DFT results

Formula & Space group & Theory & Result & observed \\
\hline
CaBa$_{2}$N$_{2}$ & I4/mmm, #139 & TPSS & formation energy -0.33 eV/atom & - \\
In$_{5}$AgTe$_{8}$ & P-42m, #111 & r²SCAN+rVV10 & density 5.78 g/cm³; energy above competing phases -9 meV/atom; cohesive energy 3.00 eV/atom & - \\
KFeBr4 & Pnma & r²SCAN+rVV10 & energy to give off solid Br 0.79 eV per Br atom; mass that the first step gives off as Br 19.3 % & - \\
rock-salt SrTe & Fm-3m & GW (G0W0 from PBE) & calculated band gap 2.81 eV & smallest direct gap 3.6 eV (optical spectroscopy) \\